Heat capacity at 300 K, by material and method

zinc-blende AlP. Calculations give 41 J/(K mol AlP) with r²SCAN, 41.32 J/(K mol AlP) with GGA-PBEsol and 41.54 J/(K mol AlP) with GGA-PBE. In the lab it is 42.14 J/(mol K) (heat capacity, 300 K, handbook value), 42 J/(mol K) (heat capacity, 298 K) and 42.2 J/(mol K) (heat capacity, zincblende).

diamond-cubic Ge (Fd-3m). Calculations give 23.1 J/(K mol Ge) with r²SCAN, 23.24 J/(K mol Ge) with GGA-PBEsol and 23.14 J/(K mol Ge) with LDA. Measurements give 22.5 J/(mol K) (heat capacity, diamond, 273 to 373 K).

RuSe2 (Pa-3). Calculations give 69.12 J/(K mol RuSe2) with GGA-PBEsol, 69.57 J/(K mol RuSe2) with PET-OMAD-S (machine-learned potential) and 69.42 J/(K mol RuSe2) with r²SCAN. Experiment gives 69.96 J/(mol K) (heat capacity, powder, 298.15 K, adiabatic calorimetry).

AuSb2 (Pa-3). Calculations give 74.01 J/(K mol AuSb2) with PET-OMAD-S (machine-learned potential), 74.7 J/(K mol AuSb2) with GGA-PBEsol and 75 J/(K mol AuSb2) with r²SCAN. In the lab it is 18.5 cal/(mol K) (heat capacity, 298 K).

α-Th. Calculations give 25.9 J/(K mol Th) with r2SCAN, quasi-harmonic to first order, at constant pressure, with the electrons' part, if any. In the lab it is 6.53 cal/(mol K) (heat capacity, fcc).

zircon-type LuPO4 (I41/amd). Calculations give 99.12 J/(K mol LuPO4) with r²SCAN, 101.4 J/(K mol LuPO4) with PBEsol, quasi-harmonic to first order, at constant pressure and 101 J/(K mol LuPO4) with GGA-PBEsol. Experiment gives 99.72 J/(mol K) (heat capacity, 298.15 K, fit to adiabatic and drop calorimetry).

graphite (C) (P63/mmc). Calculations give 8.5 J/(K mol C) with r2SCAN+rVV10. Experiment gives 8.53 J/(mol K) (heat capacity, graphite, 300 K, pyrolytic).

cubic In2O3. Calculations give 100.5 J/(K mol In2O3) with r²SCAN. Measurements give 92 J/(mol K) (heat capacity, 298.15 K) and 92.11 J/(mol K) (heat capacity, 298 K).

dolomite CaMgC2O6 (R-3). Calculations give 157.5 J/(K mol CaMgC2O6) with GGA-PBEsol and 158.1 J/(K mol CaMgC2O6) with PET-OMAD-S (machine-learned potential). Experiment gives 157.53 J/(mol K) (heat capacity, dolomite, single crystal, 298 K), 156 J/(mol K) (heat capacity, trigonal, 298 K), 162 J/(mol K) (heat capacity, dolomite, 293 K) and 157.5 J/(mol K) (heat capacity, 298.15 K, evaluated compilation).

Be (P63/mmc). Calculations give 15.41 J/(K mol Be) with r²SCAN, 15.79 J/(K mol Be) with GGA-PBE and 15.69 J/(K mol Be) with GGA-PBEsol. Measurements give 16.45 J/(mol K) (heat capacity, hexagonal, 298 K), 16.5 J/(mol K) (heat capacity, hcp, 303 K) and 16.44 J/(mol K) (heat capacity, 298.15 K, assessed calorimetry).

monoclinic Ga2S3 (Cc). Calculations give 111.7 J/(K mol Ga2S3) with GGA-PBEsol, 112.6 J/(K mol Ga2S3) with PET-OMAD-S (machine-learned potential) and 111 J/(K mol Ga2S3) with r²SCAN. In the lab it is 112.6 J/(mol K) (heat capacity, monoclinic ordered metal-deficient zinc blende, powder, 298 K, Tian-Calvet and relaxation calorimetry), 25 cal/(mol K) (heat capacity, 298 K) and 24.999 cal/(mol K) (heat capacity, 298 K).

corundum-type Ti2O3 (R-3c). Calculations give 97.5 J/(K mol Ti2O3) with r2SCAN+rVV10, quasi-harmonic to first order, at constant pressure and 93.5 J/(K mol Ti2O3) with a learned potential, quasi-harmonic to first order, at constant pressure, without any electrons' part, on a structure that the potential relaxed and DFT didn't. In the lab it is 23.27 cal/(mol K) (heat capacity, 298 K).

defect chalcopyrite CdGa2S4 (I-4). Calculations give 157.8 J/(K mol CdGa2S4) with GGA-PBEsol and 158.1 J/(K mol CdGa2S4) with PET-OMAD-S (machine-learned potential). Measurements give 162 J/(mol K) (heat capacity, 300 K).

CoSO4 (Cmcm). Calculations give 98.4 J/(K mol CoSO4) with r2SCAN+U, quasi-harmonic to first order, at constant pressure, with the electrons' part, if any. In the lab it is 103 J/(mol K) (heat capacity, 298.15 K, low-temperature calorimetry by Weller), 103.22 J/(mol K) (heat capacity, α, 298.15 K, low-temperature calorimetry) and 103.6 J/(mol K) (heat capacity, powder, 298.15 K, adiabatic calorimetry).

alpha-PbF2 (Pnma). Calculations give 72 J/(K mol PbF2) with r2SCAN, quasi-harmonic to first order, at constant pressure, with the electrons' part, if any, 72.24 J/(K mol PbF2) with r²SCAN and 72.15 J/(K mol PbF2) with GGA-PBEsol. Experiment gives 72.3 J/(mol K) (heat capacity, orthorhombic) and 74.01 J/(mol K) (heat capacity, 298.15 K, handbook compilation).

β-GaSe. Calculations give 47.2 J/(K mol GaSe) with r2SCAN+rVV10. Experiment gives 48.5 J/(mol K) (heat capacity, 298 K).